Calculated properties

Mg3Sn4 (R-3m) by r2SCAN → volume 25 Å³/atom
Cu24AsSe9S2 (P1) by r2SCAN → volume 16 Å³/atom
VTaMoIr (F-43m) by WC → volume 15 Å³/atom
Ge4SnSTe4 (R-3m), under 1 GPa by r2SCAN → volume 26 Å³/atom
CaLaAu4Zn2 (P4/mmm) by r2SCAN → volume 21 Å³/atom
CsK2Na2H5 (C2/m) by PBEsol → volume 21 Å³/atom
Si2CGe (P-4m2), uniaxial strain ε = -1% along [100] by GFN1-xTB (tight binding) → volume 16 Å³/atom
Ga5Al3As8 (P3m1) by GFN1-xTB (tight binding) → volume 23 Å³/atom
Tl4Ta2S11 (P-1) by r2SCAN0 → volume 27 Å³/atom; vs observed: volume = 25.74 Å³/atom (diffraction)
monoclinic InVO4 (C2/m) by r2SCAN0 → volume 14 Å³/atom; vs observed: InVO4 (Cmcm): volume = 13.53 Å³/atom (diffraction)
Cu4Ba2SrCaBi4 (C2/m) by r2SCAN → volume 28 Å³/atom
Pd4Ni (R-3m), FM state by BEEF-vdW → volume 15 Å³/atom
Ag2TaPO6 (C2/m) by r2SCAN → volume 13 Å³/atom
Hf4Fe7Si6 (Im-3m) by r2SCAN → volume 14 Å³/atom
Li5PtO4 (P-1) by r2SCAN → volume 9 Å³/atom
Ba5SrCa5 (P-6m2) by r2SCAN → volume 58 Å³/atom
LaLuP2 (R-3m) by r2SCAN → volume 24 Å³/atom
NaCl3 (R-3m) by PBEsol → volume 29 Å³/atom
CsCl-type TlBr (Pm-3m) by r2SCAN0 → volume 32 Å³/atom; vs observed: volume = 31.52 Å³/atom (diffraction)
CsBrF6 (R-3m), uniaxial strain ε = +1.5% along [0001] by PET-MAD-S 1.6+D3(BJ) (machine-learned potential) → volume 18 Å³/atom; vs observed: unstrained CsBrF6 (R-3): volume = 17.48 Å³/atom (diffraction)
Mn3Ga (Fm-3m) by HSE06 → volume 16 Å³/atom
Si4CSn3 (Pmm2), +1% (001) biaxial strain by PET-MAD-S 1.6 (machine-learned potential) → volume 22 Å³/atom
Ni3CN (Cmcm) by SevenNet-0 (machine-learned potential) → volume 9 Å³/atom
IrGa3 (P42/mnm) by r2SCAN → volume 18 Å³/atom